Computed values

Y₃Bi₂Te [P3̄m1, trigonal] was studied in r²SCAN+rVV10, where its mean atomic volume equals 30 A^3/atom.
Within DFT (PBEsol), Pb₂HgSnTe₄ [P2/m, monoclinic] is found to have a mean atomic volume of 31 A^3/atom.
Within r2SCAN meta-GGA, Rb₂FeAl₃ [C2/m, monoclinic] is found to have a mean atomic volume of 39 A^3/atom.
Within r²SCAN+rVV10, Fr₄BeBi₂ [R3̄m, rhombohedral] is found to have a mean atomic volume of 53 A^3/atom.
Nb3Ir3Ge2Si [P-62m] was studied in r2SCAN meta-GGA, where its mean atomic volume equals 15 A^3/atom.
Rb₂KPu₂O₇ [I4/mmm, tetragonal] was studied in r2SCAN meta-GGA, where its mean atomic volume equals 17 A^3/atom.
SrNi2Ge [P63/mmc] was studied in r2SCAN meta-GGA, where its mean atomic volume equals 19 A^3/atom.
Within PBE0, beta′-MgAg is found to have a mean atomic volume of 18 A^3/atom. Experiment gives MgAg (Pm-3m) a volume of 18.00 Å³/atom (diffraction).
Within r²SCAN+rVV10, Th3P4-type U₃Sb₄ is found to have a mean atomic volume of 28 A^3/atom. When it is measured, the volume is 26.87 Å³/atom (diffraction).
UIr2 [Fd-3m] was studied in r2SCAN meta-GGA (remark: doubtful), where its mean atomic volume equals 18 A^3/atom. Experiment gives it a volume of 17.64 Å³/atom (diffraction).
Within r2SCAN meta-GGA, ordered Mg₀.₈Zn₀.₂O [R3̄m, rhombohedral] is found to have a mean atomic volume of 9 A^3/atom.
Ba₅Cu₂In [I4/mcm, tetragonal] was studied in r2SCAN meta-GGA, where its mean atomic volume equals 40 A^3/atom.
Within DFT (PBEsol), AsNbO₄ [Cmc2₁, orthorhombic] is found to have a mean atomic volume of 13 A^3/atom.
Within r2SCAN meta-GGA, hexagonal GdPdAl is found to have a mean atomic volume of 20 A^3/atom.
Within r²SCAN+U, BaCu₄O₄ [P4/nbm, tetragonal] is found to have a mean atomic volume of 15 A^3/atom.
Ca₂Rh₅ZnB₂ [P4/mbm, tetragonal] was studied in r2SCAN meta-GGA, where its mean atomic volume equals 14 A^3/atom.
Within r2SCAN meta-GGA, ZnPt₂Ru₃O₁₂ [Cmmm, orthorhombic] is found to have a mean atomic volume of 11 A^3/atom.
Within r2SCAN meta-GGA, TiPt₂Au [Pmmn, orthorhombic] is found to have a mean atomic volume of 16 A^3/atom.
Within PET-OMAD-S (machine-learned potential), rock-salt ZnSe is found to have a mean atomic volume of 18 A^3/atom. In experiments on ZnSe (F-43m), the volume is 22.55 Å³/atom (diffraction).
Within r2SCAN meta-GGA, NbFeIrAl [F4̄3m, cubic] is found to have a mean atomic volume of 14 A^3/atom.
Within HSE06 hybrid DFT, Ag2B2Te3Se [C2] is found to have a mean atomic volume of 23 A^3/atom.
TiGeAs [P4/nmm] was studied in r2SCAN meta-GGA, where its mean atomic volume equals 17 A^3/atom.
Al₂STe₂ [Imm2, orthorhombic] was studied in PET-OMAD-S (machine-learned potential), where its mean atomic volume equals 28 A^3/atom.
Within HSE06+D3, CO₂ [R3̄m, rhombohedral] (at 1.5 GPa) is found to have a mean atomic volume of 13 A^3/atom. In the lab, CO2 (Pa-3) at ambient pressure shows a volume of 14.82 Å³/atom (150 K, diffraction).